Calculated properties

Nb8Au in I4/mmm was studied in r2SCAN meta-GGA (remark: metallic, and in good metals electrons carry most of the heat), where its bulk-to-shear modulus ratio equals 3.73, its v_l equals 5.06 km/s, its transverse acoustic velocity equals 2.25 km/s, its average sound velocity equals 2.54 km/s, its Debye temperature equals 289 K and its κ_L,min equals 0.78 W/m-K.
UHgBaBr6 in P-31c was studied in r²SCAN+rVV10, where its electron occupation of the 5p subshell per barium atom equals 6.0, its barycentre of the filled part of the Ba 5p band referenced to the valence band edge E_v equals -13.12 eV, its electron occupation of the 5d subshell per mercury atom equals 10, its barycentre of the filled part of the Hg 5d band referenced to the valence band edge E_v equals -4.52 eV, its electron occupation of the 6d subshell per uranium atom equals 2.2 and its electron occupation of the 5f subshell per uranium atom equals 2.9.
Na3KBr4 in Cmmm was studied in r²SCAN+rVV10, where its energy above hull (E_hull) equals 19 meV atom⁻¹, its cohesion energy equals 3.11 eV atom⁻¹ and its density equals 3.17 g/cc.
Within r2SCAN meta-GGA, Pb2HfNbO6 in R3m is found to have a lowest Γ-point phonon frequency excluding acoustic modes (imaginary reported as negative) of -56.90 cm^-1.
Within r²SCAN+U, CoCrO4·H2O in C2/c is found to have an energy above hull (E_hull) of 0.0 meV atom⁻¹ and a density of 3.29 g/cc.
Within r2SCAN meta-GGA, the C 1s core level of Ti3SiC2 in P63/mmc (reference: graphite, in space group 194) is found to have a binding energy relative to the Fermi level of 281.75 eV, a ΔBE of -2.65 eV, an initial-state term of the binding energy shift ΔE_B of -1.38 eV and a final-state relaxation component of ΔBE of -1.27 eV.
Within HSEsol, cubic boron monoarsenide in F-43m is found to have a highest vibrational frequency at Γ including longitudinal-transverse optical splitting of 729 cm^-1 and an ω_LO(q → 0) of 729 cm^-1. In the lab, it shows a zone-centre LO phonon of 714 cm⁻¹ (zinc blende, Raman scattering).
Zn5CuSiO8 in Immm was studied in TM, where its magnetic moment equals 0.07 μB/atom.
Al2GaP3 in P3m1 was studied in MACE-MPA-0 (machine-learned potential), where its lowest Γ-point phonon frequency excluding acoustic modes (imaginary reported as negative) equals 82.68 cm^-1.
F-43m ZnTe(111)B grown on R-3c Al2O3(0001), fit 2 was studied in r²SCAN+rVV10, where its work of interfacial separation equals 1.08 J/m², its minimum distance across the interface d_min equals 1.99 Å and its interfacial dipole shift equals 0.570 eV.
FeBiSbO6 in P312 was studied in r²SCAN+U, where its one-dimensional rms displacement of Bi atoms at 298 K equals 0.068 Å, its one-dimensional rms displacement of Fe atoms at 298 K equals 0.069 Å, its one-dimensional rms displacement of Sb atoms at 298 K equals 0.060 Å and its one-dimensional rms displacement of O atoms at 298 K equals 0.083 Å.
Cmcm TiSi2(001) grown on P6_322 CaTa4O11(11-22) was studied in r²SCAN+rVV10, where its minimum distance across the interface d_min equals 1.73 Å and its interfacial dipole shift equals 0.487 eV.
Cs4Mn3F10 in I4/mmm was studied in r²SCAN+U, where its magnetic moment equals 0.00 μB/atom.
Within r2SCAN meta-GGA, Tl3BS3 in P2_1/m is found to have a conduction-band effective mass along b of 0.23 m_0, an electron effective mass along a direction 13° from [100] of 0.31 m_0 and an electron mass 13° off the ab-plane normal of 1.2 m_0.
SiGe in R-3m ((0001) plane strained biaxially by +0.75%) was studied in Tersoff (force field), where its V/N equals 21.5 Å3/atom.
Pd8Fe in I4/mmm was studied in r2SCAN meta-GGA, where its average interband dielectric loss factor ε″ over the 800–2500 nm band equals 50.
Within evGW0, SnSr2 in Pnma is found to have a calculated electronic band gap of 0.80 eV.
Within SG4, Ga2AuZr in P4/mmm (at p = 1.5 GPa) is found to have a V/N of 16.9 Å3/atom.
PbHfO3 in Cm was studied in DFT (PBEsol), where its V/N equals 14.1 Å3/atom. Experimentally, PbHfO3 (Pbam) has a volume of 13.97 Å³/atom (diffraction).
NiCdF6 in R-3 (+2% uniaxial strain along [0001], other dimensions held) was studied in MN12-SX, where its calculated electronic band gap equals 4.35 eV.
Within r2SCAN meta-GGA, Au2Ba8Sb in Cm is found to have a calculated energy gap including spin-orbit interaction of 0.00 eV.
KCmGeSe4 in P21 was studied in r²SCAN+rVV10, where its maximum spin moment within an atomic sphere equals 6.79 Bohr magnetons, its average spin splitting in the highest 1 eV of occupied states equals 0.022 eV, its average spin splitting in the lowest 1 eV of unoccupied states equals 0.008 eV and its energy change from the most favourable altermagnetic order to the most favourable competing order equals -0.2 meV per magnetic atom.
Within r2SCAN meta-GGA, PdAgTl2F6 in I4/m is found to have a distance between the nearest palladium and fluorine atoms of 2.04 Å, a distance between the nearest silver and fluorine atoms of 2.25 Å and a distance between the nearest thallium and fluorine atoms of 2.97 Å.
RbCsC2O2 in Cmcm was studied in MACE-MPA-0 (machine-learned potential) (remark: doubtful: the cell and its end members may not have kept one structure), where its mixing energy relative to CsCO and RbCO in the I4/mmm structure equals 8.026 meV atom⁻¹.
Within HSE06 hybrid DFT, Cs2GeCl2I2 in I4/mmm is found to have a calculated smallest valence-to-conduction band gap at the same k-point of 2.292 eV.
AgCu2Hf3S8 in R-3m was studied in HSE06 hybrid DFT, where its average DOS within approximately ±0.4 eV of the Fermi level equals 0.253 states/eV per atom.
Within r²SCAN+rVV10 with HSE06 band edges, a zinc vacancy in Zn3HgSe4 in Pmn2_1 (Wyck. 2a, frac. coords. 0 0.83 0.49) is found to have a (2+/0) charge transition level above the VBM of 0.04 eV, a (2+/0) charge transition level below the CBM of 1.66 eV, a (0/2-) charge transition level above the VBM of 0.58 eV and a (0/2-) charge transition level below the CBM of 1.11 eV.
a-SiO2–Al2O3–ZrO2 (68.2 mol% SiO2, 17.6 mol% Al2O3, 14.1 mol% ZrO2) was studied in r²SCAN+rVV10 (remark: a learned potential made the glass), where its average Born effective charge of Al equals 2.70 e, its average Born effective charge of O equals -1.72 e, its average Born effective charge of Si equals 3.23 e and its average Born effective charge of Zr equals 4.26 e.
A substitutional lanthanum impurity at the strontium site in double perovskite NbInSr2O6 in P2_1/c was studied in r²SCAN with HSE06 band edges (remark: further charges may be stable), where its number of unpaired electrons per defect of charge +1 equals 0.00 and its number of unpaired electrons per defect of charge 0 equals 1.
GdScS3 in Pnma was studied in vdW-DF-cx, where its formation energy equals -2.14 eV atom⁻¹.
UThMgO6 in P-31c was studied in r2SCAN meta-GGA, where its absolute value of the nuclear quadrupole coupling constant of oxygen equals 0.827 MHz and its highest ν_NQR(O) equals 0.226 MHz.
Within r2SCAN meta-GGA, the (101) ReBa2O5 surface in Pnma (outermost layer 2 O, subsurface Ba) is found to have a specific surface energy of 0.51 J/m².